First-principles data

Formula, Space group, experiment, Theory, Remark, Formation enthalpy [eV atom⁻¹]
HfTc3B, Pm-3m, -, DFT (r2SCAN), -, -0.20
Sr2As2O3Se2, C2, -, DFT (r2SCAN), -, -1.80
Nb5Co3B10, C2/m, -, DFT (r2SCAN), -, -0.69
Sn2GeSi, P-4m2, -, SevenNet-l3i5 (machine-learned potential), -, 0.07
Lu2Cr15Al2, R-3m, -, DFT-PBE, -, 0.15
niobium(IV) oxide, Immm, NbO2 (I41/a): formation enthalpy -796.2 kJ/mol (298 K), DFT (r2SCAN), -, -2.76
Mn2NiAuBi2, P-4m2, -, DFT (r2SCAN), -, -0.10
CdZnTe2, P-4m2, -, r2SCAN+SOC, doubtful: it includes the strain energy of another functional's geometry, -0.54
delta-TiCu, P4/mmm, "TiCu (P4/nmm): formation enthalpy -19.2 kJ/mol (powder, high-temperature calorimetry)", DFT-PBE, -, -0.04
Mn3VIn2B4, Cm, -, DFT-PBE, doubtful, -0.21
Ca2AuGe, Amm2, -, DFT-PBEsol, -, -0.67
NbRhB, Pnma, -, DFT (r2SCAN), -, -0.61
Th2Si3Te, Ama2, -, r2SCAN+rVV10, -, -0.79
Li2Pd3PtH2, P4/mmm, -, DFT-PBEsol, -, -0.34
CsNi2Sn6, P4/mbm, -, DFT-PBE, -, -0.17
VIBr2, P-1, -, r2SCAN+U+rVV10, -, -0.86
InB3P4, I-42m, -, DFT (LDA), -, -0.11
Sr7Tl6Br2, Cmmm, -, r2SCAN+rVV10, -, -0.86
Na2IBr, R-3m, -, r2SCAN+rVV10, -, -1.62
RbTaOCl4, P4, -, DFT-PBEsol, -, -1.91
Ru2GeSi, P4/mmm, -, DFT-PBEsol, -, -0.50
BaRu2S2, I4/mmm, -, DFT (r2SCAN), -, -0.86
La5Cu4P4O4Cl2, I4/mmm, -, DFT (r2SCAN), -, -2.18
CsYCdSe3, R3m, -, DFT (r2SCAN), -, -1.59
B1 hafnium(III) nitride, -, "formation enthalpy -88.2 kcal/mol (B1, 298 K)", RPBE, doubtful: it includes the strain energy of another functional's geometry, -1.70
niobium monoarsenide, P-6m2, -, r2SCAN+rVV10, -, -0.81
Cd2ZnSi2O7, P-42_1m, -, DFT (r2SCAN), -, -2.18
LiLuSe2, R-3m, -, DFT (r2SCAN), -, -1.91
Cs4PdPb4, C2/c, -, DFT (r2SCAN), -, -0.38
nickel monoaluminide, P-6m2, "NiAl (B2, Pm-3m): formation enthalpy -120 kJ/mol", PET-OMat-S (machine-learned potential), -, -0.46
RbTlSb2Te4, C2, -, r2SCAN+rVV10, -, -0.37
CrMn5AlGe, R3m, -, DFT (r2SCAN), -, -0.13